First-principles data

| compound | symmetry | system | theory | remark | result | experimental value |
|---|---|---|---|---|---|---|
| TiMoSi | Pnma | - | r²SCAN | - | unscreened plasma energy of free electrons 3.21 eV; least unscreened plasma energy over polarisations 2.93 eV; lowest plasmon 20.43 eV; sunlight absorbed by an opaque piece 43 %; daylight through a 10 nm film 18 %; width of hyperbolic range 0.00 eV | - |
| Hf7MoO16 | P1, no. 1 | - | r²SCAN0 | - | energy of formation -3.64 eV/atom | - |
| ZnGeAsP | I2_12_12_1, no. 24 | free carriers (electrons) | HSE06 + SOC | - | Seebeck coefficient at 600 K (doping 1e+18 per cm³) -615 μV/K; Seebeck coefficient at 600 K (doping 1e+19 per cm³) -418 μV/K; Seebeck coefficient at 600 K (doping 1e+20 per cm³) -234 μV/K; Seebeck coefficient at 600 K (doping 1e+21 per cm³) -94 μV/K | - |
| Sc2CoNi | Amm2, no. 38 | - | r²SCAN | - | quadrupole coupling size (Ni) 8.70 MHz; highest NQR line (Ni) 4.37 MHz | - |
| GeSi4 | I-4m2, no. 119 | pressurized to 1 GPa | DD-PBE0 | - | calculated smallest direct gap 0.891 eV | - |
| BaCa3F8 | Pm-3m, no. 221 | - | r²SCAN | - | electron Frohlich coupling 4.09; electron polaron binding 228 meV; electron polaron mass 1.6 m_e; hole Frohlich coupling 8.41; mean longitudinal polar phonon 53 meV | - |
| C12H8O2 | P21/c | - | r²SCAN+rVV10 | - | energy above hull 276 meV/atom; cohesive energy 5.39 eV/atom; density 1.51 g/cm³ | - |
| film of NdTe(100) on Ag2MoO4(110) | - | - | r²SCAN+rVV10 | - | shortest distance across 2.16 Å; interface dipole -1.32 eV | - |
| Ta3W2MoN4 | Amm2, no. 38 | - | r²SCAN | - | net moment 0.00 μB/atom | - |
| BiPdSe | P213 | start: r²SCAN | G₀W₀@r²SCAN | - | lifetime of electrons at 2 eV by G0W0 8.2 fs; inelastic mean free path of electrons at 2 eV by G0W0 2.5 nm | - |
| Cs3K2AgSb2 | R-3m | -2.4% biaxial strain in the (10-10) plane | r²SCAN | doubtful | hole mass (harmonic mean over directions) 1.207 m_e | - |
| FrCuF4 | P4/mbm, no. 127 | - | r²SCAN | - | distance to the next valence band 0.15 eV | - |
| YCuSn | P6_3mc, no. 186 | - | r²SCAN+rVV10 | - | bulk modulus 87 GPa | - |
| double perovskite Sr2ZnMoO6 | I4/m, no. 87 | interstitial hydrogen | HSE06 | further charges may be stable | transition level above valence band (+1/0) 3.29 eV; transition level below conduction band (+1/0) 0.35 eV | - |
| cadmium germanium nitride (CdGeN2) | I-42d, no. 122 | nitrogen interstitial, reservoirs: phases into which the host would decompose | r²SCAN with HSE06 band edges | further charges may be stable | formation energy with Fermi level at valence band top (charge +1) 2.35 eV; formation energy with Fermi level at valence band top (charge 0) 4.20 eV; formation energy with Fermi level at valence band top (charge -1) 6.93 eV | - |
| Mn3V2O8 | Cmce | - | r²SCAN+U | - | rms displacement at 298 K (Mn, a) 0.078 Å; rms displacement at 298 K (Mn, b) 0.092 Å; rms displacement at 298 K (Mn, c) 0.083 Å; rms displacement at 298 K (V, a) 0.072 Å; rms displacement at 298 K (V, b) 0.065 Å; rms displacement at 298 K (V, c) 0.067 Å | - |
| CuAu5Bi | P4/mmm, no. 123 | - | r²SCAN | - | interband ε2 (0.5 eV) 102; interband ε2 (0.75 eV) 62; interband ε2 (1 eV) 39; interband ε2 (1.25 eV) 27; interband ε2 (1.5 eV) 18; interband ε2 (2 eV) 14 | - |
| Cr2BrCl3 | Pm, no. 6 | - | r²SCAN+U+rVV10 | - | nearest neighbours (Cr–Cl) 2.40 Å; nearest neighbours (Cr–Br) 2.52 Å | - |
| Ba2BiO4 | P1, no. 1 | fluorine substitutional on oxygen, site 1a: 0.63 0.63 0.18 | r²SCAN with HSE06 band edges | further charges may be stable | transition level above valence band (+1/-1) 0.62 eV | - |
| Cs5Nb2S4Cl9 | Immm, no. 71 | - | HSE06 | - | calculated least direct gap 2.69 eV; calculated band gap with spin-orbit coupling 2.68 eV | - |
| LiNdP4N8 | Pnma, no. 62 | at 600 kelvin | r²SCAN | - | median free path (heat carriers) 38 nm; median speed (heat carriers) 3.6 km/s; median lifetime (heat carriers) 9.1 ps | - |
| lead(II) selenide (PbSe) | P6_3mc, no. 186 | holes in the valence band | HSE06 + SOC | - | highest power factor over relaxation time (with a coefficient of at least 100 microvolt per K, 300 K) 2.0 ×10¹⁰ W/(m K² s); highest power factor over relaxation time (with a coefficient of at least 100 microvolt per K, 600 K) 17 ×10¹⁰ W/(m K² s); highest power factor over relaxation time (with a coefficient of at least 100 microvolt per K, 900 K) 35 ×10¹⁰ W/(m K² s) | - |
| non-crystalline 56.4ZnO-12.3In2O3-10.4Ga2O3-20.9SiO2 (mol%) | - | - | r²SCAN+rVV10 | a learned potential made the glass | Cahill-Pohl minimum thermal conductivity at 300 K 0.93 W/(m K); Cahill-Pohl minimum thermal conductivity at high temperature 1.0 W/(m K); longitudinal speed of sound 4.93 km/s; transverse speed of sound 2.55 km/s | - |
| InNiO3 | R3c, no. 161 | cobalt substitutional on nickel, site fraction 1/8 | vdW-DF2 | - | largest spin moment on one atom 0.890 μB | - |
| MgB12C2 | C2/c, no. 15 | free carriers (electrons) | HSE06 + SOC | - | highest power factor over relaxation time (with a coefficient of at least 100 microvolt per K, 300 K) 4.0 ×10¹⁰ W/(m K² s) | - |
| ZrTi2O6 | P1 | - | r²SCAN shifted to the HSE06 gap | - | refractive index at long wavelengths 2.28; electronic permittivity 5.21; refractive index at 589 nm 2.36; birefringence at long wavelengths 0.139; birefringence at 589 nm 0.160; Abbe number 24 | - |
| KRh2Se4 | P2/m, no. 10 | - | r²SCAN+rVV10 | - | reflectance (450 nm) 40 %; reflectance (550 nm) 37 %; reflectance (633 nm) 36 %; reflectance (650 nm) 36 % | - |
| ZrCd | P4/nmm, no. 129 | - | r²SCAN | - | states at the Fermi level 0.70 per eV per atom | - |
| Y3ThPa3Ge2Si11 | Pm, no. 6 | - | r²SCAN | - | net moment 0.00 μB/atom | - |
| VIrSn | F-43m, no. 216 | - | r²SCAN | signs depend on the cell's orientation | electrons' part of the Pockels coefficient (r41) -1.15 pm/V | - |
| TiWN | Imma, no. 74 | - | PET-MAD-S 1.6 (machine-learned potential) | - | bulk modulus 255 GPa | - |
| BaIn2O4 | P21/c | - | HSE06 | - | calculated least direct gap 2.80 eV | band gap = 2.8 eV (monoclinic, powder, diffuse reflectance) |